sphalerite zinc monoselenide by r2SCAN meta-GGA -> computed electronic band gap 1.87 eV [lab value: band gap 2.6 eV (0 K)]
cubic boron monoarsenide (space group F-43m), +0.5% (001) biaxial strain by GW (G0W0@PBE) -> computed electronic band gap 1.69 eV [lab value: unstrained BAs (cubic (zinc blende), F-43m): band gap 1.82 eV (single crystal, 300 K, UV-visible absorption)]